Simulation summary

According to DFT (r2SCAN), Al5Fe6Ti in C2/m has a density ρ of 5.83 g/cm³.
At the DFT (r2SCAN) level, Ti4MoC4N in R-3m shows a density ρ of 5.79 g/cm³, a formation energy ΔEcp relative to the most competing phases of 57 meV/atom, a cohesive energy per atom of 6.96 eV atom⁻¹ and a D(EF) of 0.34 per eV per atom.
When InTe (I4/mcm) is measured, the density is 6.29 g/cm³ (298 K). At the r2SCAN+rVV10 level, InTe in Cmcm shows a density ρ of 6.46 g/cm³, a formation energy ΔEcp relative to the most competing phases of 106 meV/atom, a cohesive energy per atom of 2.91 eV atom⁻¹ and a D(EF) of 0.30 per eV per atom.
According to DFT (r2SCAN), PaLaC2 in R-3m has a density ρ of 8.93 g/cm³, a formation energy ΔEcp relative to the most competing phases of 76 meV/atom, a cohesive energy per atom of 6.74 eV atom⁻¹ and a D(EF) of 0.47 per eV per atom.
Experimentally, YTe (Fm-3m) has a = 6.103 Å (powder X-ray diffraction). At the DFT (r2SCAN) level, rock-salt YTe in Fm-3m shows a density ρ of 6.135 g/cm³, a mean distance to the closest neighbouring atom of 3.083 angstrom, an a of 6.166 angstrom and an average distance from the Te site to its 6 nearest neighbors of 3.083 angstrom.
According to r2SCAN+rVV10, Sn2TiSSe5 in P3m1 has a density ρ of 5.351 g/cm³, a mean distance to the closest neighbouring atom of 2.630 angstrom, an a of 3.725 angstrom, a cell length c of 18.40 angstrom and an average distance from the Ti site to its 6 nearest neighbors of 2.545 angstrom.
According to DFT (r2SCAN), kappa-phase Mo4Zr9O3 has a density ρ of 7.55 g/cm³, a formation energy ΔEcp relative to the most competing phases of -3 meV/atom, a cohesive energy per atom of 6.32 eV atom⁻¹ and a D(EF) of 0.62 per eV per atom.
At the DFT (PBEsol) level, ordered Hf0.25Ti0.75C in R-3m shows a density ρ of 7.32 g/cm³, a formation energy ΔEcp relative to the most competing phases of 37 meV/atom and a D(EF) of 0.15 per eV per atom.